First-principles data

the iron arsenide FeAs4 [C2/m, no. 12] was studied in r²SCAN, where its bulk modulus B0 equals 110 GPa.
Within r2SCAN+U, the rubidium lithium plutonium oxide Rb2Li2PuO4 [C2/m, no. 12] is found to have an energy above the convex hull of 0.0 meV per atom and a ρ of 6.01 g/cm³.
Within r²SCAN, the calcium nickel silicide Ca2Ni2Si [Fdd2, no. 43] is found to have a mean Bader atomic volume of calcium of 14.2 Å3, a mean Bader atomic volume of nickel of 20.8 Å3 and a mean Bader atomic volume of silicon of 23.0 Å3.
Ge8Te7Se [R3m, no. 160] was studied in r2SCAN+rVV10, where its electron effective mass in the ab plane equals 0.48 m0 and its effective mass of electrons along the crystallographic c axis equals 0.098 m0.
NaCa3Mn4HSi8O23 [P1] was studied in r2SCAN+U, where its energy relative to competing phases equals 17 meV per atom.
Within r²SCAN, Sc2Au4ZnSn intermetallic [R-3m, no. 166] is found to have a reflectance at 450 nm of 49 %, a reflectance at 550 nm of 58 %, a reflectance at 633 nm of 66 % and a reflectance at 650 nm of 67 %.
MgGeP2(001) deposited on CdGeAs2(100) was studied in r2SCAN+rVV10 (remark: not checked against measurements), where its valence-band offset (MgGeP2 minus CdGeAs2) equals -0.62 eV and its conduction-band offset (MgGeP2 minus CdGeAs2) equals 0.95 eV.
Within r2SCAN+U, the aluminum titanium tungsten oxide AlTiW2O8 [P-1, no. 2] is found to have a C24 of -4.4 GPa, a C25 of -30.1 GPa, a C26 of -6.8 GPa, a C34 of -5.5 GPa, a C35 of -26.7 GPa and a C36 of -0.8 GPa.
Electrons in ScIn3S6 [R3] was studied in HSE06 with spin–orbit coupling, where its maximum S²σ/τ at 300 K for abs(S) ≥ 100 μV/K equals 2.2 ×10¹⁰ W/(m K² s) and its maximum S²σ/τ at 600 K for abs(S) ≥ 100 μV/K equals 11 ×10¹⁰ W/(m K² s).
Zr3SiO8 [I-42m, no. 121] was studied in PBE0, where its magnetic moment equals 0.0 μB per atom.
Within MS1, the cesium aluminum telluride CsAlTe2 [Immm, no. 71] (remark: doubtful: it includes the strain energy of another functional's geometry) is found to have a formation enthalpy of -0.9 eV/atom.
the cesium lead cerium selenide Cs2PbCe2Se6 [C2/m, no. 12] was studied in r2SCAN+rVV10, where its average Bader charge of Cs equals 0.80 e, its average Bader charge of Pb equals 0.95 e, its average Bader charge of Ce equals 1.85 e and its average Bader charge of Se equals -1.04 e.
Ca2LaNbO6 [R3] was studied in r²SCAN, where its vibrational Helmholtz free energy at 50 K equals 58 meV per atom, its vibrational Helmholtz free energy at 100 K equals 57 meV per atom, its vibrational Helmholtz free energy at 200 K equals 47 meV per atom, its vibrational Helmholtz free energy at 298 K equals 28 meV per atom, its vibrational Helmholtz free energy at 600 K equals -65 meV per atom and its vibrational Helmholtz free energy at 1000 K equals -245 meV per atom.
Within r2SCAN+rVV10 shifted to the HSE06 gap, rock-salt strontium monosulfide is found to have a direct absorption onset at α = 10 μm⁻¹ of 4.10 eV, a linear absorption coefficient (direct transitions, 589 nm) of 0.00 per μm and a theoretical maximum power conversion efficiency of a 0.5 μm thick solar cell from direct absorption of 0.0 %.
Within r2SCAN+U, the lanthanum cobalt protactinium oxide LaCo2PaO6 [R-3, no. 148] is found to have an energy offset ΔE to the next same-spin valence band of 0.00 eV.
the titanium tin sulfide TiSnS4 [C2/m, no. 12] was studied in r2SCAN+rVV10, where its D(EF) with spin-orbit interaction equals 0.04 per eV per atom.
the rubidium silver plutonium bromide RbAgPuBr6 [P-31c, no. 163] was studied in r2SCAN+rVV10, where its energy above the convex hull equals 40 meV per atom, its atomization energy per atom equals 3.26 eV/atom, its ρ equals 4.58 g/cm³ and its formation energy per atom including spin-orbit coupling equals -1.423 eV/atom.
YTiIr2 intermetallic [Fm-3m, no. 225] was studied in r²SCAN, where its mean local plus induced spin moment per Ir atom equals 0.33 μB.
Within r²SCAN, Ta5RhPt4 [P4/mmm] is found to have a bulk modulus B0 of 265 GPa.
alpha-PbO2-type magnesium difluoride was studied in r²SCAN, where its hole polaron coupling constant α equals 15 and its dimensionless Fröhlich coupling strength for conduction electrons equals 3.4.
Within PBEsol, Sr3SSe2 [P-3m1, no. 164] is found to have a lowest optical phonon frequency at Γ (imaginary shown as negative) of 80.23 cm-1, an orientationally averaged electronic relative permittivity εr,∞ of 5.231, a long-wavelength index of refraction (isotropic average) of 2.287 and a Δn (ne − no) of -0.004.
YFe6Sn6 intermetallic [P6/mmm, no. 191] was studied in r²SCAN, where its calculated energy gap equals 0.0 eV.
Within r²SCAN, the lithium palladium fluoride Li2PdF5 [Cmcm, no. 63] is found to have an effective hole mass parallel to a of 0.33 m0 and a m*h,∥c of 12 m0.
Within r²SCAN, the strontium manganese iridium germanide Sr2MnIr3Ge4 [P-4m2, no. 115] is found to have a principal component of the electric field gradient at the strontium site of 2.22 ×10²¹ V/m², an asymmetry parameter of the electric field gradient at Sr of 0.39, an absolute value of the nuclear quadrupole coupling constant of strontium of 16.4 MHz, a max. NQR freq. (Sr) of 2.69 MHz, a principal component of the electric field gradient at the manganese site of 3.18 ×10²¹ V/m² and an asymmetry parameter of the electric field gradient at Mn of 0.00.
Mg3Pt4In intermetallic [I4/mmm, no. 139] was studied in r²SCAN, where its Mg–Pt nearest-neighbor distance equals 2.74 angstrom and its Pt–In nearest-neighbor distance equals 2.80 angstrom.
C13H16Ru [P-1, no. 2] (at p = 4 GPa) was studied in r2SCAN+D3(BJ), where its cell volume per atom equals 7 Å³ per atom. Experimentally, C13H16Ru (P-1) at ambient pressure has a volume of 8.54 Å³/atom (100 K, diffraction).
the titanium molybdenum nitride Ti4MoN4 [I4/m, no. 87] was studied in r²SCAN, where its reflectance at 450 nm equals 59 %, its reflectance at 550 nm equals 62 %, its reflectance at 633 nm equals 62 % and its reflectance at 650 nm equals 61 %.
An atomically thin sheet of bismuth selenide bromide [P3m1, no. 156] (thickness 1 layer) was studied in TPSS, where its hole effective mass (harmonic mean over directions) equals 0.937 m0.
Zr2B3 [Cmcm] was studied in vdW-DF2, where its D(E) averaged from about 0.2 eV below to about 0.2 eV above EF equals 0.381 states/eV per atom.
Sc13Zr3 [Amm2] was studied in r²SCAN, where its Fermi-level density of states equals 0.84 per eV per atom.
Within HSE06, C7H9NO4S [P-1, no. 2] is found to have a calculated energy gap of 4.7 eV.
MgZr2Au3 intermetallic [P4/mmm, no. 123] (in the MgTi2Au3 lattice) was studied in SevenNet-l3i5 (machine-learned potential) (remark: doubtful: it relaxed to a cell whose proportions differ from the given one's by over 8%), where its lowest optical phonon frequency at Γ (imaginary shown as negative) equals 62.89 cm-1.